{"compound": "AgCN4H4", "space_group": "P-1, No. 2", "method": "r²SCAN+rVV10", "average vibrational frequency of the silver atoms [cm^-1]": 81, "average vibrational frequency of the carbon atoms [cm^-1]": 827, "average vibrational frequency of the nitrogen atoms [cm^-1]": 620, "average vibrational frequency of the hydrogen atoms [cm^-1]": 1740}
{"compound": "LaSc2Cu4Al", "space_group": "R-3m", "method": "r²SCAN", "magnitude of the Sc quadrupole coupling constant [MHz]": 22.3, "Sc NQR frequency ν_NQR (highest line) [MHz]": 4.79, "electric field gradient (EFG) Vzz at aluminum nuclei [×10²¹ V/m²]": -1.26, "asymmetry parameter of the electric field gradient at Al": 0.00, "magnitude of the Al quadrupole coupling constant [MHz]": 4.47, "Al NQR frequency ν_NQR (highest line) [MHz]": 1.34}
{"compound": "W2IrPt", "space_group": "Pmm2, No. 25", "method": "r²SCAN", "W 5d contribution to N(EF) in states per eV per W atom": 0.52, "Ir 5d contribution to N(EF) in states per eV per Ir atom": 0.30, "Pt 5d contribution to N(EF) in states per eV per Pt atom": 0.23}
{"compound": "YPd4Al3", "space_group": "R-3m", "method": "HSE06", "mean density of states in a window of roughly ±0.4 eV centred on EF [states/eV per atom]": 0.334}
{"compound": "K2CdHfS4", "space_group": "P2/m, No. 10", "method": "r²SCAN", "electron effective mass along b [m0]": 0.26, "electron effective mass along [101] [m0]": 1.1, "electron mass 7° off the [10−1] direction [m0]": 36}
{"compound": "Na2ZnSiS4", "space_group": "I-4, No. 82", "system": "at a pressure of 2 GPa", "method": "PBEsol", "directional harmonic mean hole mass ⟨1/mh*⟩⁻¹ [m0]": 0.657, "C11 [GPa]": 93.67, "C12 [GPa]": 38.02, "C13 [GPa]": 39.24, "C33 [GPa]": 35.73}
{"compound": "UAs", "space_group": "P63/mmc", "method": "r²SCAN", "V/N [Å3/atom]": 31.9, "expt.": "UAs (Fm-3m): volume 23.96 Å³/atom (diffraction)"}
{"compound": "zinc silicate-II", "method": "r²SCANh", "V/N [Å3/atom]": 11.2, "expt.": "Zn2SiO4 (R-3): volume 12.46 Å³/atom (diffraction)"}
{"compound": "ordered Mg2Ge0.5Si0.5", "space_group": "P4/mmm, No. 123", "method": "r²SCAN", "shear modulus G [GPa]": 50.4, "modulus of elasticity in tension [GPa]": 117, "Poisson coefficient": 0.16, "calculated density [g/cm3]": 2.57, "bulk modulus under hydrostatic loading [GPa]": 57.0, "universal anisotropy index (5G_V/GR + KV/KR − 6)": 0.00}
{"compound": "Ca2Co12P7", "space_group": "P-6, No. 174", "method": "r²SCAN", "elongation of the equilibrium crystal shape": 1.05, "equilibrium morphology flatness": 1, "area-weighted mean surface energy from the Wulff construction [J m-2]": 1.69, "formation energy of a 5 nm nanoparticle [eV/atom]": -0.471, "ECS sphericity": 0.95}
{"compound": "NaCmF4", "space_group": "P3", "method": "r²SCAN", "average Bader charge of Na [e]": 0.91, "average Bader charge of Cm [e]": 2.33, "average Bader charge of F [e]": -0.81}
{"compound": "glassy SiO (atomic ratio Si:O = 33.3:66.7)", "system": "Ge_Si defect, mean of the individual site values", "method": "HSE06", "remark": "this method failed its lab check; a learned potential made the glass; HSE06 spreads holes too much in silica; often metastable", "donor level (0/+) above Ev [eV]": -0.26, "donor level (0/+) below Ec [eV]": 7.75}
{"compound": "Ba2AgSn7", "space_group": "P-4m2, No. 115", "method": "r²SCAN", "ρλ figure of merit along the worst transport axis [×10⁻¹⁶ Ω m²]": 170}
{"compound": "Pt2AuIn", "space_group": "I4/mmm", "method": "LDA", "mean density of states in a window of roughly ±0.4 eV centred on EF [states/eV per atom]": 0.303}
{"compound": "KBaGaTe3", "space_group": "Cmcm, No. 63", "method": "r²SCAN+rVV10", "V/N [Å3/atom]": 38.1}
{"compound": "anduoite (ruthenium diarsenide)", "method": "GW (G0W0 from r²SCAN)", "theoretical band gap [eV]": 0.85, "expt.": "band gap 0.69 eV (powder, temperature-dependent resistivity)"}